Formula  Space group  System  measured  Method  Remark  Result
SnMg₃BaN₄  Cm, #8  -  -  r2SCAN meta-GGA  -  electron effective mass m* 0.25 m₀
VCr2B2  P4/mbm  -  -  r2SCAN meta-GGA  -  number of 3d electrons per vanadium atom in filled states 3.8; barycentre of the filled part of the V 3d band referenced to the Fermi energy -2.64 eV; number of 3d electrons per chromium atom in filled states 5.2; barycentre of the filled part of the Cr 3d band referenced to the Fermi energy -2.85 eV; number of 2p electrons per boron atom in filled states 2.6; barycentre of the filled part of the B 2p band referenced to the Fermi energy -4.68 eV
rock salt gallium arsenide  Fm-3m, #225  -  GaAs (F-43m): volume = 22.59 Å³/atom (diffraction)  PET-MAD-S 1.6 (machine-learned potential)  -  average volume per atom 18.9 Å^3/atom
Mo₃W  P4/mmm, #123  -  -  r2SCAN meta-GGA  -  reflectivity (450 nm) 59 %; reflectivity (550 nm) 58 %; reflectivity (633 nm) 58 %; reflectivity (650 nm) 58 %
MoSeS/MoSSe heterobilayer  -  -  -  r2SCAN+rVV10 with HSE06 band edges  this method failed a lab check: barrier for holes  VBM of the bottom layer relative to the top layer 0.677 eV
BaGaF6  R-3m  -  -  r2SCAN meta-GGA  has imaginary modes; without LO-TO splitting  ω_max(Γ) 533 cm-1
RaReF6  R-3m  -  -  r2SCAN meta-GGA  -  Re spin moment magnitude (with SOC) 1.45 μ_B; net spin moment with SOC 2.95 μB per formula unit
TaLaN₃  Cm, #8  -  -  r2SCAN meta-GGA  -  bulk/shear modulus ratio 1.81; compressional wave velocity 5.11 km s⁻¹; transverse sound velocity 2.88 km s⁻¹; Debye velocity 3.20 km s⁻¹; Debye temperature 399 K; glass limit of κ_lat 1.1 W m-1 K-1
NiZrGe  P2₁/m, #11  -  -  r2SCAN meta-GGA  -  average QTAIM charge of Zr 1.54 e; average QTAIM charge of Ni -0.48 e; average QTAIM charge of Ge -1.06 e
RhLaSbO  P4/nmm, #129  -  -  r2SCAN meta-GGA  -  Sb-site V_zz -6.56 ×10²¹ V/m²; η of the EFG at Sb 0.00; Sb NQCC (absolute value) 86.2 MHz; highest Sb NQR frequency 25.9 MHz; O-site V_zz 0.60 ×10²¹ V/m²; η of the EFG at O 0.00
Sn₃ZnAg₁₂  P4/mmm, #123  -  -  r2SCAN meta-GGA  metallic, and in good metals electrons carry most of the heat  bulk/shear modulus ratio 4.29; compressional wave velocity 3.50 km s⁻¹; transverse sound velocity 1.48 km s⁻¹; Debye velocity 1.67 km s⁻¹; Debye temperature 189 K; glass limit of κ_lat 0.52 W m-1 K-1
tetranickel nitride (Ni₄N)  Pm-3m, #221  -  a = 3.72 Å (cubic, Fe4N type)  r2SCAN meta-GGA  -  lattice constant a 3.691 Å; calculated density 8.216 g/cm3; average nearest-neighbor distance ⟨d_NN⟩ 1.998 Å; shortest Ni nearest-neighbour distance 1.845 Å; maximum distance from Ni to its first-shell neighbors 2.610 Å
RhGeTe₄  Cmc2₁, #36  -  -  r2SCAN+rVV10  -  intraband plasma frequency 2.40 eV; v_F,rms 4.59 ×10⁵ m/s; bulk resistivity × electron mean free path 41.0 ×10⁻¹⁶ Ω m²; lowest free-carrier plasma energy 1.26 eV; largest principal value of ω_p 3.15 eV; product of resistivity and electron mean free path along the most favourable axis 24.9 ×10⁻¹⁶ Ω m²
Hf3Ti2Al4  C2/m  -  -  r2SCAN meta-GGA  -  Re ε_r at 633 nm wavelength 4.5; imaginary part of the dielectric function at 633 nm 22
CaPdP  P63/mmc  -  -  vdW-DF-cx  -  heat of formation -1.05 eV/atom
F-43m CdS(111)A on Fm-3m Mg2Sn(111)  -  -  -  r2SCAN+rVV10  -  work of interfacial separation 1.03 J/m^2; shortest nearest-neighbor distance across the interface 2.52 Å; interface dipole Δ 0.503 eV
α-BiSeO₃Cl  -  at T = 300 K  -  r2SCAN meta-GGA  -  κ_lat 1.0 W m-1 K-1; lattice thermal conductivity without isotope scattering 1.0 W m-1 K-1; κ_lat (grain size 100 nm) 0.88 W m-1 K-1; phonon thermal diffusivity 0.57 mm²/s; heat capacity at constant volume (C_v) 1.81 MJ/(m³ K); heat-capacity-weighted anharmonic linewidth (% of frequency) 3.8
Rb₂SbB₃O₈  P2₁/c, #14  Be_B, Wyckoff site 4e at 0.1, 0.17, 0.71, growth conditions giving the lowest defect formation energy  -  r2SCAN with HSE06 band edges  -  E_form (E_F at midgap) 0.65 eV
Mg12Pd6Ga  R-3  -  -  r2SCAN meta-GGA  -  nearest-neighbour Mg–Pd distance 2.73 Å; nearest-neighbour Pd–Ga distance 2.78 Å
Sc₃LuO₆  R3, #146  -  -  MACE-MPA-0 (machine-learned potential)  -  bulk modulus 164 GPa
Ag₅AsSe₄  P1, #1  -  -  HSE06 with spin–orbit coupling  -  relaxation-time-normalized electrical conductivity of the undoped crystal along its most conductive axis at 900 K 0.00082 ×10¹⁸ per Ω m s; σ_2/τ (undoped, 900 K) 0.00057 ×10¹⁸ per Ω m s; relaxation-time-normalized conductivity at 900 K (undoped, third-highest principal value) 0.00043 ×10¹⁸ per Ω m s
AlMn₂O₆  P-31m, #162  -  -  r2SCAN+U  -  slope of ln(magnetic moment) vs. ln(volume) 0.78; hydrostatic bulk modulus 217 GPa
Rh4Bi4SeS3  R3  -  -  PET-OMat-S+D3(BJ) (machine-learned potential)  -  bulk modulus 120 GPa
tricalcium aluminate (Ca₃Al₂O₆)  I4/mmm, #139  -  -  Boltzmann equation in r2SCAN  -  ratio of coherence conductivity κ_c to total lattice thermal conductivity κ_L at room temperature (BTE with the r2SCAN functional) 10.89 %; κ_L,max/κ_L,min at room temperature (r2SCAN, BTE) 1.81; lowest directional κ_L at room temperature (r2SCAN, phonon BTE) 4.68 W m-1 K-1; ⟨Γ/ω⟩ (phonon BTE, r2SCAN, 300 K) 2.65 %; orientationally averaged κ_lat at room temperature from r2SCAN 7.2 W m-1 K-1
brownmillerite Sr2In2O5  Ima2  +0.8% uniaxial strain along [100]  -  r2SCAN meta-GGA  -  frequency of the lowest Γ-point optical mode (negative values denote imaginary frequencies) 67.65 cm-1; mean high-frequency relative permittivity 3.861; long-wavelength index of refraction (isotropic average) 1.965
InCuGeSe₄  I-4, #82  V_In, growth conditions giving the lowest defect formation energy  -  r2SCAN+rVV10 with HSE06 band edges  further charges may be stable  E_form (E_F at midgap) 1.93 eV
Cd₃Mg₂TeS₄  I-4m2, #119  -  -  r2SCAN meta-GGA  -  net magnetic moment μ 0.00 μB per atom
RbPbSbO4  P21/m  -  -  HSE06 hybrid DFT  -  theoretical minimum direct energy gap 4.25 eV; theoretical fundamental gap including spin–orbit effects 4.12 eV; theoretical minimum vertical band gap in the presence of SOC 4.15 eV
IrSr₂O₅  Pnma, #62  -  -  r2SCAN shifted to the HSE06 gap  -  theoretical absorption onset relative to the band gap 0.18 eV; direct absorption onset at α = 10 μm⁻¹ 2.31 eV; direct absorption coefficient at 589 nm 0.81 per μm; η_max of an ideal 0.5 μm thick solar cell (direct transitions only) 18.8 %
Ge₂OF₂  C2/m, #12  -  -  HSE06 hybrid DFT  -  theoretical E_gap 4.19 eV
VAt₂Cl  Cmcm, #63  -  -  r2SCAN+rVV10  -  net magnetic moment μ 0.50 μB per atom
chromium(II) sulfide (CrS)  P6₃/mmc, #194  -  -  DFT (PBEsol)  not the ground state  theoretical E_gap 0.00 eV